First-principles data

Ge4SeSTe2 (space group Pm), 2 + 2 superlattice by r2SCAN+rVV10 => average distance from Se to its 3 nearest neighbors 2.580 angstrom, average distance from S to its 3 nearest neighbors 2.479 angstrom
wurtzite BeSe by r²SCAN => position of the strongest Raman peak 492 cm-1, percentage of the total Raman spectral area in the strongest line 38, Raman scattering efficiency S of the strongest mode 88 ×10⁻⁹ per cm per sr, Raman scattering efficiency integrated over the whole spectrum 230 ×10⁻⁹ per cm per sr, mean ε<sub>∞</sub> 5.56; vs experiment: BeSe (F-43m): electronic permittivity = 6.1